DFT results

| Crystal | Symmetry | Theory | Result | lab value |
|---|---|---|---|---|
| Ti$_{5}$Si$_{3}$ | #140 | r²SCAN | largest spin moment within a sphere 0.43 μB; best other order less best altermagnet -13 meV per magnetic atom | - |
| Hf$_{2}$CrNa$_{2}$S$_{6}$ | #12 | r²SCAN | largest spin moment within a sphere 3.35 μB | - |
| VCaAs$_{2}$O$_{7}$ | #14 | r2SCAN+U | largest spin moment within a sphere 0.71 μB; best other order less best altermagnet -0.6 meV per magnetic atom | - |
| Ba<sub>2</sub>GaRuO<sub>6</sub> | Fm-3m | r²SCAN | largest spin moment within a sphere 1.52 μB | - |
| Ce4FeO10 | P2/c | r2SCAN+U | largest spin moment within a sphere 3.90 μB | - |
| CuFeTa$_{4}$ | #124 | r²SCAN | largest spin moment within a sphere 1.56 μB | - |
| MnZrHf$_{2}$ | #63 | r²SCAN | largest spin moment within a sphere 3.43 μB | - |
| K2CoPt2S4 | C2/m | r²SCAN | largest spin moment within a sphere 1.02 μB | - |
| Cm2O2(SO4) | C2/c | r²SCAN | largest spin moment within a sphere 6.38 μB; best other order less best altermagnet -8.8 meV per magnetic atom | - |
| PuNbO4 | C2/c | r2SCAN+U | largest spin moment within a sphere 4.45 μB | - |
| ScNiF$_{6}$ | #148 | r2SCAN+U | largest spin moment within a sphere 2.26 μB | - |
| Fe$_{2}$Sr$_{3}$O$_{8}$ | #166 | r2SCAN+U | largest spin moment within a sphere 2.37 μB | - |
| RbTcHCl6 | P1 | r2SCAN+rVV10 | largest spin moment within a sphere 1.98 μB | - |
| Cu$_{3}$NiO$_{6}$H$_{6}$Cl$_{2}$ | #166 | r2SCAN+U | largest spin moment within a sphere 1.71 μB | - |
| Np$_{2}$NaCs$_{3}$Se$_{6}$ | #12 | r2SCAN+rVV10 | largest spin moment within a sphere 3.06 μB | - |
| PaLiKSe$_{3}$ | #63 | r2SCAN+rVV10 | largest spin moment within a sphere 0.98 μB; best other order less best altermagnet -1.9 meV per magnetic atom | - |
| IrRuFeV | #47 | r²SCAN | largest spin moment within a sphere 2.90 μB | - |
| UP2O7 | Pna21 | r2SCAN+U | largest spin moment within a sphere 1.70 μB; mean spin splitting in the top 1 eV of filled states 0.000 eV; mean spin splitting in the bottom 1 eV of empty states 0.00 eV; best other order less best altermagnet 0.0 meV per magnetic atom | - |
| CaAgK$_{2}$F$_{6}$ | #123 | r²SCAN | largest spin moment within a sphere 0.54 μB | - |
| Ce$_{3}$PbTl$_{3}$Se$_{8}$ | #166 | r2SCAN+rVV10 | largest spin moment within a sphere 0.60 μB | - |
| B2 MgSc | - | r²SCAN | largest spin moment within a sphere 0.19 μB | - |
| CuCrO2 | C2/m | r2SCAN+U | largest spin moment within a sphere 2.44 μB | CuCrO2 (R-3m): ordered moment = 2.8 μB (single crystal, for Cr, 5 K, neutron diffraction) |
| brownmillerite-type Cr$_{2}$Ca$_{2}$O$_{5}$ | - | r2SCAN+U | largest spin moment within a sphere 2.35 μB; best other order less best altermagnet -12 meV per magnetic atom | - |
| NpYNa$_{2}$Te$_{4}$ | #10 | r2SCAN+rVV10 | largest spin moment within a sphere 3.84 μB | - |
| Ni$_{2}$SrAsN | #63 | r²SCAN | largest spin moment within a sphere 0.58 μB; best other order less best altermagnet -15 meV per magnetic atom | - |
| SnMn$_{2}$S$_{6}$ | #12 | r2SCAN+rVV10 | largest spin moment within a sphere 3.04 μB | - |